Experiment gives C10H4Cl2N2S (P-1) a volume of 13.25 Å³/atom (299 K, diffraction). According to PET-MAD-S 1.6+D3(BJ) (machine-learned potential), C$_{10}$H$_{4}$Cl$_{2}$N$_{2}$S [#2] has a mean atomic volume of 12.7 Å^3/atom.
At the DFT (r2SCAN) level, YMgAgIn intermetallic [#216] shows an average Y Bader charge of 1.52 e, an average Mg Bader charge of 1.51 e, an average Ag Bader charge of -1.40 e and an average In Bader charge of -1.63 e.
According to DFT (r2SCAN), V6Al2Sn [C2/m] has a ΔH$_{f}$ of -0.13 eV per atom.
At the DD-RSH-CAM level, interstitial Fe (Fe$_{i}$) in Si$_{2}$(CN$_{2}$)N$_{2}$ [#41] (remark: further charges may be stable) shows a zero-phonon energy for hole capture at a centre of charge +1 of 3.79 eV, a Franck–Condon relaxation energy on hole trapping by the +1 charge state of 2.38 eV, a ⟨ħω⟩ (h⁺ capture, initial q = +1) of 92 meV, a S (Huang–Rhys, lower bound) for h⁺ capture at q = +1 of 26.0, a classical hole capture barrier from the configuration coordinate diagram (initial charge +1) of 0.21 eV and a peak photon energy emitted if hole capture by the +1 charge state is radiative of 1.41 eV.
At the r²SCAN with HSE06 band edges level, a vacant O site (VO) in zircon-type ScPO$_{4}$ shows a ZPL energy for electron capture by the +2 charge state of 3.56 eV.
According to r²SCAN+rVV10, non-crystalline 62SiO$_{2}$-38CaO (mol%) (remark: a learned potential made the glass) has a site-averaged Ca Born charge of 2.35 e, a site-averaged O Born charge of -1.73 e and a site-averaged Si Born charge of 3.08 e.
At the HSE06+SOC level, electron transport in lanthanum lead phosphide La$_{5}$Pb$_{3}$P [#193] shows a S (300 K, doping 1e+18 cm⁻³) of -68 μV K⁻¹, a S (300 K, doping 1e+19 cm⁻³) of -89 μV K⁻¹, a S (300 K, doping 1e+20 cm⁻³) of -145 μV K⁻¹ and a S (300 K, doping 1e+21 cm⁻³) of -33 μV K⁻¹.
According to DFT-PBEsol, RhNiSi$_{3}$Ge [#6] has a ΔH$_{f}$ of -0.43 eV per atom.
At the r²SCAN+rVV10 level, TlGaCl5 [P-1] shows a number of electrons in occupied 3p states per Cl atom of 5.4 and a centroid of the occupied Cl 3p PDOS (E$_{VBM}$ = 0) of -1.45 eV.
According to DFT (r2SCAN), interstitial H (H$_{i}$) in tantalum gallium carbide Ta$_{3}$GaC [#63] has an interstitial hydrogen binding energy of 0.10 eV, an effective volume of one added hydrogen atom of 1.5 Å³ and a change in total magnetic moment of the cell on adding one H atom of 0.00 Bohr magnetons.
According to DFT (r2SCAN), Ca$_{2}$Au$_{4}$Al$_{5}$ intermetallic [#69] has a mean Ca Bader volume of 14.3 Å³, a mean Au Bader volume of 32.2 Å³ and a mean Al Bader volume of 12.3 Å³.
According to DFT (r2SCAN), U$_{2}$SeS [#166] has an intensity reflection coefficient at 450 nm of 37 %, an intensity reflection coefficient at 550 nm of 49 %, an intensity reflection coefficient at 633 nm of 52 % and an intensity reflection coefficient at 650 nm of 53 %.
At the MS-B86bl level, the hafnium iridium silicide Hf$_{2}$IrSi$_{2}$ [#127] (under +4.5% shear between [100] and [001]) shows a DOS within ~0.2 eV of E$_{F}$ of 0.403 states/eV per atom.
At the r²SCAN+SOC level, YNbON$_{2}$ [#26] shows a valence-band spin splitting of 2 meV, a conduction band spin-splitting energy of 0.00 meV and a linear spin-splitting coefficient of the conduction band of 0.12 eV Å.
According to DFT (r2SCAN), the niobium nickel germanide Nb$_{2}$Ni$_{3}$Ge [#194] has a shear modulus G of 109 GPa, a Young's modulus of 280 GPa, a Poisson ratio of 0.28, a density ρ of 9.04 g/cc, a bulk modulus B of 214 GPa and a universal anisotropy index A^U of 0.03.
According to r²SCAN+rVV10 shifted to the HSE06 gap, Y(HSeO$_{3}$)(SeO$_{3}$)·2H$_{2}$O [#19] has an index of refraction for a-polarized light (589 nm) of 1.78, a refractive index along the b axis at 589 nm of 1.76 and a refractive index n in the crystallographic c direction at λ = 589 nm of 1.74.
According to r²SCAN+rVV10, SbPO4 [Pnma] has a ΔH$_{f}$ of -2.06 eV per atom.
According to hybrid DFT (HSE06), Tb substituting for Sr (TbSr) in NASICON-type SrZr$_{4}$(PO$_{4}$)$_{6}$ (remark: 4f levels left out) has a (+1/0) donor level above the valence band of 5.31 eV, a (+1/0) donor level below the conduction band of 1.10 eV and a (0/−1) acceptor level above the valence band of 6.04 eV.
According to hybrid DFT (HSE06), ZrSi$_{4}$C$_{5}$ [#82] has an elastic tensor component C$_{33}$ of 330.9 GPa, an elastic tensor component C$_{44}$ of 141.0 GPa, a Poisson's ratio (Voigt–Reuss–Hill average) of 0.273, a longitudinal sound velocity v$_{l}$ (polycrystalline) of 9.612 km/s, a v$_{t}$ (polycrystal) of 5.371 km/s and an elastic Debye temperature θ$_{D}$ of 792.5 K.
At the r²SCAN+rVV10 level, non-crystalline Sb$_{34}$Ge$_{6}$Se$_{60}$ (remark: a learned potential made the glass) shows an electronic dielectric constant of 9.90 and a static dielectric constant ε$_{0}$ of 26.0.
At the r²SCAN+rVV10 level, Ti substituting for Cr in CrGaSe3 [Cc] (1 in 6) shows a lattice constant a of 3.764 Å, a b-axis lattice constant of 19.38 Å, a cell length c of 6.183 Å, an average bond length at the dopant site (6 nearest neighbors) of 2.621 Å and a volume change per atom of 0.876 %.
According to HSE06+SOC, electron transport in antiperovskite Rb$_{3}$AuO has a S (900 K, doping 1e+18 cm⁻³) of -421 μV K⁻¹, a S (900 K, doping 1e+19 cm⁻³) of -422 μV K⁻¹, a S (900 K, doping 1e+20 cm⁻³) of -236 μV K⁻¹ and a S (900 K, doping 1e+21 cm⁻³) of -84 μV K⁻¹.
According to r²SCAN+rVV10, non-crystalline As$_{32}$Sb$_{31}$Te$_{37}$ (remark: a learned potential made the glass; this method failed its lab check; its conductivities tend to be low) has a thermal conductivity (Allen-Feldman, 300 K) of 0.151 W/m·K and an α(300 K) of 0.120 mm²/s.
At the DFT (r2SCAN) level, Y$_{3}$AgAl$_{3}$Sn$_{2}$ intermetallic [#189] shows an elastic modulus c$_{11}$ of 114 GPa, an elastic modulus c$_{12}$ of 56.6 GPa, an elastic modulus c$_{13}$ of 53.6 GPa, an elastic modulus c$_{33}$ of 142 GPa and an elastic modulus c$_{44}$ of 59.9 GPa.
According to DFT (r2SCAN), Sc$_{6}$Ni$_{2}$Ru intermetallic [#71] has a mean atomic volume of 18.9 Å^3/atom.
According to r²SCAN+SOC, Tl$_{2}$ZrI$_{2}$Cl$_{4}$ [#12] has a valence-band spin splitting of 0.00 meV, a valence-band spin-splitting coefficient α of 0.00 eV Å, a conduction band spin-splitting energy of 0.00 meV and a linear spin-splitting coefficient of the conduction band of 0.00 eV Å.
According to hybrid DFT (HSE06), Co substituting for Fe (CoFe) in Hf$_{2}$Fe$_{2}$Zn intermetallic [#127] (1/12 substitution) (remark: doubtful: it includes the strain energy of another functional's geometry) has a substitution energy of -0.66 eV.
At the PET-MAD-S 1.6 (machine-learned potential) level, the titanium tungsten niobium carbide Ti$_{2}$WNbC$_{4}$ [#99] shows a ΔH$_{f}$ of -0.69 eV per atom.
According to r²SCAN+U, CaVSb$_{2}$O$_{8}$ [#65] has an effective mass of electrons along the crystallographic a axis of 0.48 m_0, an electron effective mass along b of 0.69 m_0 and an effective mass of electrons along the crystallographic c axis of 0.76 m_0.
At the r²SCAN+rVV10 level, SiO$_{2}$(100) [I$\bar{4}$2d]/rhombohedral RbSmS$_{2}$(10$\bar{1}$4) shows a shortest distance across the interface of 2.13 Å.
According to M06-SX, Rb$_{2}$LiAsF$_{6}$ [#225] (-2.4% [001] uniaxial strain) has a calculated energy gap of 6.59 eV.
According to r²SCAN+rVV10, a self-trapped hole (STH) in ScOCl [#59] has a self-trapping energy E$_{ST}$ of 0.78 eV, a level position above the VBM of 2.19 eV, a lattice deformation energy of 1.41 eV and a hopping energy barrier E$_{hop}$ of 0.22 eV.